Compound & Space group & Case & observed & Method & Remark & Result \\
\hline
amorphous Si0.3Zr0.27Hf0.24Al0.19OxNy (N/(N+O) = 0.31) & - & - & - & DFT-r2SCAN & a learned potential made the glass & εs 16.275 \\
BaSrCu & Pm, #6 & - & - & r²SCAN+rVV10 & - & volumetric mass density 3.71 g cm⁻³ \\
Rb2SiS3 & C2/m, #12 & - & - & r²SCAN+rVV10 & - & Fröhlich coupling constant for electrons 4.06; Eb of the large electron polaron 95.9 meV; electron large-polaron effective mass 2.901 mₑ; Fröhlich coupling constant for holes 5.62; static dielectric constant ε0 in the Fröhlich polaron model 6.5; average LO phonon energy 23 meV \\
Cs2Ba(SeO3)2 & R-3m, #166 & - & - & DFT-r2SCAN & - & effective mass of holes in the a–b plane 21 mₑ; hole effective mass along c 2.4 mₑ \\
Ca2AlTiSi2O9F & P1, #1 & at T = 300 K & - & DFT-r2SCAN & - & lattice thermal conductivity κL in the a direction 4.1 W/m·K; phonon thermal conductivity along b 4.0 W/m·K; κph ∥ c 2.9 W/m·K \\
Ba2SnTe5 & Pnma & 119Sn Mössbauer spectrum & - & r²SCAN+rVV10 & - & isomer shift at Sn nuclei (CaSnO3 or SnO2 standard) 1.98 mm/s; QS(Sn) 0.97 mm/s; EFG tensor eigenvalue Vzz for Sn -11.7 ×10²¹ V/m²; Sn-site field-gradient asymmetry parameter 0.18 \\
La2MgCrO6 & C2/m & - & - & r²SCAN+SOC & - & orbital moment μL of Cr for b-axis magnetisation -0.034 Bohr magnetons \\
SiSbTe3 & Cm, #8 & - & - & vdW-DF-cx & doubtful: it includes the strain energy of another functional's geometry & E_rel (reference: Cm ordering, 33% unlike pairs) 0.084 meV per atom \\
HfNi2Si2 & I4/mmm, #139 & - & - & PBEsol+SOC & - & intrinsic resistivity at 300 K 12 uOhm cm \\
BaCa2RhO5 & Immm, #71 & - & - & DFT-r2SCAN & - & electron DOS effective mass 5.4 mₑ; 300 K effective density of conduction-band states NC 3.1e+20 cm⁻³; energy distance to the next-lowest conduction band with the same spin orientation 0.06 eV; hole eff. mass 3.3 mₑ; density of states effective mass of holes 6.1 mₑ; effective valence band density of states (300 K) 3.8e+20 cm⁻³ \\
MgHgO2 & R-3m & holes & - & HSE06+SOC & - & Seebeck coefficient (1e+18 cm⁻³ doping, 900 K) 828 μV/K; Seebeck coefficient (1e+19 cm⁻³ doping, 900 K) 630 μV/K; Seebeck coefficient (1e+20 cm⁻³ doping, 900 K) 432 μV/K; Seebeck coefficient (1e+21 cm⁻³ doping, 900 K) 243 μV/K \\
rock-salt indium nitride & Fm-3m, #225 & 1 GPa & InN (Fm-3m) at ambient pressure: bulk modulus 170 GPa & MACE-MPA-0 (machine-learned potential) & - & bulk modulus B 178 GPa \\